First-principles data

According to optB88-vdW, LiMgRh (space group P-6m2) has a volume of 14.7 Å3/atom.
According to r2SCAN, orthorhombic B4LaRe (space group Cmmm) has a volume of 11.3 Å3/atom.
At the PBEsol level, TaW3 (space group Pm-3m) shows a volume of 16.5 Å3/atom.
At the r2SCAN level, orthorhombic Al2Li2Si (space group Fdd2) shows a volume of 17.4 Å3/atom.
According to r2SCAN, tetragonal LiO2Y (space group P-4n2) has a volume of 12.2 Å3/atom. As measured, LiO2Y (P21/c) has a volume of 12.87 Å³/atom (diffraction).
According to r2SCAN, triclinic BaO6Ra2U (space group P1) has a volume of 21.1 Å3/atom.
According to r2SCAN, β-lithium aluminide (pressurized to 5 GPa) has a volume of 14.7 Å3/atom.
At the r2SCAN level, NaPb2IO6 (space group Fm-3m) shows a volume of 13.6 Å3/atom.